First-principles data

DFT-r2SCAN predicts that Ta4W2C3N3 [R-3m] has a calculated band gap Eg of 0.00 eV.
DFT-r2SCAN predicts that Sc2Ni2Sb [P4/mbm] has an atomic volume of 16.8 Å^3/atom.
DFT-PBEsol predicts that L21 AlCu2Ti has a lattice parameter along the a axis of 5.960 Å, a density ρ of 6.335 g/cc, an average nearest-neighbor distance of 2.581 Å, a smallest first-neighbour distance of copper of 2.581 Å and a distance from Cu to its farthest first-shell neighbor of 2.581 Å. In the lab, AlCu2Ti (Fm-3m) shows a = 6.024 Å.
r2SCAN+rVV10 gives Y2CBr2 [P-3m1] (temperature: 300) a κ_lat along the highest-conductivity axis (T = 300 K, r2SCAN+rVV10) of 10.2 W/m-K, a κL (avg., isotopically pure, 300 K, r2SCAN-BTE) of 7.27 W/m-K, a four-phonon scattering fraction for heat-carrying modes at 300 K from the Boltzmann transport equation with r2SCAN of 6 % and a phonon mean free path at which the normalized cumulative κL reaches 0.5 (BTE with r2SCAN, T = 300 K) of 41.5 nm.
HSE06+D3 gives ordered In0.5Al0.5Cl2 [I41/a] a calculated band gap Eg of 5.06 eV.
DFT-PBEsol predicts that Al2LiRu [Fm-3m] (lattice parameters set to LiRuGa2 values) has an average nearest-neighbor distance of 2.591 Å and a mean bond length between the Al site and its 8 nearest neighbours of 2.591 Å.
isotropic Eliashberg theory in PBEsol gives ordered LiSn0.5Ge0.5 [P4/mmm] an isotropic Eliashberg Tc of 2.3 K.
PET-MAD-S 1.6 (machine-learned potential) predicts that tetragonal hafnium dihydride ((001) biaxial strain, ε = +1.6%) (remark: doubtful: it relaxed to a cell whose proportions differ from the given one's by over 8%) has a total energy per atom referenced to zero strain of 2.001 meV atom⁻¹ and a direction-averaged in-plane stress σip (positive for tension) of 2.517 GPa.
a calculation of effective masses (r2SCAN on HSE06's structure, without spin-orbit coupling) gives Ba2LuBiO6 [R-3] a smallest principal effective mass of holes of 1.10 m₀, a highest hole effective mass in any crystal direction of 1.47 m₀, an energy separation to the next band at the valence band maximum of 0.09 eV, a minimum CB to CB+1 separation ΔE_min around the CBM of 3.02 eV and a minimum VB1–VB2 splitting over states near the VBM of 0.01 eV.
GW (G0W0@PBE) predicts that Al2AsGaSb2 [P3m1] has a calculated Eg^dir of 0.666 eV.
DFT-r2SCAN predicts that CsCl-type rubidium iodide [Pm-3m] has a density ρ of 4.048 g/cc, an average nearest-neighbor distance of 3.839 Å, a lattice parameter along the a axis of 4.433 Å and a mean bond length between the Rb site and its 8 nearest neighbours of 3.839 Å. As measured, RbI (NaCl type, Fm-3m) has a density of 3.55 g/cm³.
DFT-PBEsol gives B2GaP3 [P3m1] a ΔEf of -0.20 eV atom⁻¹.
DFT-r2SCAN gives lanthanum aluminum germanide [I41md] (P = 1 GPa) (remark: doubtful) a DOS near EF (about ±0.2 eV) of 0.177 states/eV per atom.
optB88-vdW gives antiperovskite Sc3AlC [Pm-3m] an atomic volume of 18.2 Å^3/atom.
DFT-PBEsol predicts that CdMg2N2 [P-3m1] has a lowest optical-branch frequency at the BZ center (negative for an imaginary mode) of 100.6 cm⁻¹.
r2SCAN+U predicts that magnesiochromite (magnesium chromite) has a modulus of elasticity in shear of 77 GPa and a modulus of elasticity in tension of 202 GPa.
r2SCAN+U predicts that CsFe3O6 [P312] has a density ρ of 4.10 g/cc and an E_hull (compound itself excluded from the hull) of 100 meV atom⁻¹.
B3LYP gives BInN2 [P-4m2] a calculated Eg^dir of 2.466 eV.
DFT-PBEsol predicts that breithauptite (nickel antimonide) [P63/mmc] (P = 10 GPa) has a lowest optical-branch frequency at the BZ center (negative for an imaginary mode) of 158.2 cm⁻¹, a phonon contribution to the basal-plane electrical resistivity at 300 K of 6.282 μΩ cm, a c-axis electron-phonon resistivity at 300 K of 8.260 μΩ cm, an electron-phonon coupling strength λ of 0.241 and an electron MFP at 300 K of 15.17 nm.
r2SCAN+rVV10 gives AuIn2LiSe4 [C2/m] a calculated smallest direct band-gap energy Eg,dir of 1.72 eV.
r2SCAN+rVV10 gives CdCl2SeSn [Cmcm] a ΔEf of -1.03 eV atom⁻¹.
r2SCAN, for one domain at 0 K gives Br4Li2Mg [Pmn21] an absolute value of the piezoelectric charge constant d33 along the c axis of 16.5 pC/N.
DFT-PBE predicts that CFTSe [I-42m] has an atomic volume of 23.5 Å^3/atom.
r2SCAN+rVV10 gives Pb2(NO3)F3 [Cm] a ΔEf of -1.60 eV atom⁻¹.
DFT-r2SCAN predicts that Zr3Hf [Pm-3m] has a ΔEf of 0.06 eV atom⁻¹.
DFT-r2SCAN gives Bi2PbPd2 [I4/mmm] an atomic volume of 23.5 Å^3/atom.
DFT-r2SCAN predicts that Cu3K4O6 [Cm] has a total magnetic moment per atom of 0.08 μB/atom.
r2SCAN+rVV10 gives BClO3Si [P21] a total magnetic moment per atom of 0.00 μB/atom.
DFT-PBEsol predicts that ordered Ta0.5Nb0.5C [P4/mmm] has a lowest optical-branch frequency at the BZ center (negative for an imaginary mode) of 180.9 cm⁻¹.
r2SCAN+rVV10 gives ordered TlI0.25Cl0.75 [Pm] a density ρ of 6.82 g/cc, an E_hull (compound itself excluded from the hull) of 33 meV atom⁻¹ and an E_coh of 2.91 eV atom⁻¹.
vdW-DF-cx gives hcp Hf [P63/mmc] a DOS near EF (about ±0.2 eV) of 0.785 states/eV per atom, a directionally averaged bare plasma frequency of 4.242 eV, an in-plane Drude plasma frequency of 4.154 eV, a Drude plasma energy ħω_p along the c axis of 4.413 eV, a ρ0λ averaged over transport directions of 13.71 10⁻¹⁶ Ω m² and a bulk resistivity × MFP, basal plane of 15.25 10⁻¹⁶ Ω m².
DFT-r2SCAN predicts that CaCdHg [P-6m2] has an atomic volume of 25.4 Å^3/atom.